Calculated properties

- YHf₂N₃ (P3̄m1, trigonal), +2% strain applied along the [0001] axis: SevenNet-0 (machine-learned potential) lowest zone-center optical phonon frequency (negative if imaginary) 79.03 1/cm
- Nb₃Zn₂In (P4/mmm, tetragonal), in the Hf₃Zn₂In lattice: r2SCAN lowest zone-center optical phonon frequency (negative if imaginary) 74.76 1/cm
- Mo2C (R-3m): r2SCAN lowest zone-center optical phonon frequency (negative if imaginary) 153.4 1/cm, phonon-limited basal-plane resistivity at 300 K 12.82 μΩ cm, c-axis resistivity due to electron-phonon scattering at 300 K 18.82 μΩ cm, e-ph coupling constant 0.504, electronic mean free path at T = 300 K 6.005 nm; vs measured: Mo2C (Pbcn): electron–phonon coupling constant = 0.51 (polycrystal, by McMillan's formula, inverted McMillan formula); Mo2C (hexagonal, P63/mmc): resistivity = 41 μΩ cm (single crystal, along c, approximate, annealed at 2200 C for 4 h); Mo2C (phase not stated): resistivity = 57 μΩ cm
- Ca₆AgAuAl₄ (I4/mmm, tetragonal), in the Ca₆AgAuIn₄ lattice: r2SCAN lowest zone-center optical phonon frequency (negative if imaginary) -43.16 1/cm
- YZn₂Ge (P4/mmm, tetragonal), +2.4% (001) biaxial strain, out-of-plane dimension fixed: PBEsol lowest zone-center optical phonon frequency (negative if imaginary) 50.93 1/cm
- V₄WRu (Cmmm, orthorhombic), ε_biax = -2% in the (001) plane: PET-MAD-S 1.6 (machine-learned potential) lowest zone-center optical phonon frequency (negative if imaginary) 160.3 1/cm
- Eu2PdPtGe6 (Amm2): PBEsol lowest zone-center optical phonon frequency (negative if imaginary) 69.44 1/cm
- ZrTe (P-6m2), +2.4% biaxial strain in the (10-10) plane, other dimensions held: PET-OMat-S (machine-learned potential) lowest zone-center optical phonon frequency (negative if imaginary) 182.3 1/cm
- Re₂GaC (P6̄m2, hexagonal): PET-OMAD-S (machine-learned potential) lowest zone-center optical phonon frequency (negative if imaginary) 100.2 1/cm
- MoAl (Pmma): MACE-MPA-0 (machine-learned potential) lowest zone-center optical phonon frequency (negative if imaginary) -56.15 1/cm
- GdCuO₃ (Pnma, orthorhombic): r2SCAN lowest zone-center optical phonon frequency (negative if imaginary) 76.84 1/cm
- MgZn₂As₂ (P3̄m1, trigonal): PET-OMat-S (machine-learned potential) lowest zone-center optical phonon frequency (negative if imaginary) 67.01 1/cm
- ScLaInSn (F4̄3m, cubic): BEEF-vdW lowest zone-center optical phonon frequency (negative if imaginary) 107.4 1/cm
- Cu₂CdSiSe₃Te (Cm, monoclinic): PBEsol lowest zone-center optical phonon frequency (negative if imaginary) 42.29 1/cm
- RbSnAs (R3m): r2SCAN lowest zone-center optical phonon frequency (negative if imaginary) 61.62 1/cm, average κL at 300 K 3.196 W m⁻¹ K⁻¹, κL perpendicular to c at 300 K 3.685 W m⁻¹ K⁻¹, lattice thermal conductivity κL along c at 300 K 2.217 W m⁻¹ K⁻¹, isotropic average of the lattice thermal conductivity tensor at 300 K in the absence of isotopic disorder 3.260 W m⁻¹ K⁻¹
- Ti₆MoWCo₄ (I4/mmm, tetragonal): HSE06 lowest zone-center optical phonon frequency (negative if imaginary) 103.9 1/cm
- Cs3OI (Pm-3m): PBEsol lowest zone-center optical phonon frequency (negative if imaginary) -78.81 1/cm
- MgCdZn₄Te₆ (Pmm2, orthorhombic): PET-OMat-S+D3(BJ) (machine-learned potential) lowest zone-center optical phonon frequency (negative if imaginary) 28.46 1/cm, average κL at 300 K 5.731 W m⁻¹ K⁻¹, isotropic average of the lattice thermal conductivity tensor at 300 K in the absence of isotopic disorder 5.887 W m⁻¹ K⁻¹
- SrCaNCl (R3m, rhombohedral): PBEsol lowest zone-center optical phonon frequency (negative if imaginary) 114.9 1/cm, relative permittivity εr (electronic contribution, averaged over directions) 4.816, directionally averaged long-wavelength refractive index 2.194
- Ta₃Co₂In₃ (P6̄2m, hexagonal): PBEsol lowest zone-center optical phonon frequency (negative if imaginary) 82.85 1/cm
- Hg₄ZnS₅ (I4̄m2, tetragonal), +1% strain applied along the [100] axis: Stillinger-Weber (force field) lowest zone-center optical phonon frequency (negative if imaginary) 34.67 1/cm
- LiZrAsO₅ (C2/c, monoclinic): PBEsol lowest zone-center optical phonon frequency (negative if imaginary) -130.9 1/cm, relative permittivity εr (electronic contribution, averaged over directions) 3.612, directionally averaged long-wavelength refractive index 1.901
- Heusler MnRh₂Al: r2SCAN lowest zone-center optical phonon frequency (negative if imaginary) 198.4 1/cm
- Cu₂CrS₄ (I4̄2m, tetragonal), external pressure of 4 GPa: r²SCAN+rVV10 lowest zone-center optical phonon frequency (negative if imaginary) 100.2 1/cm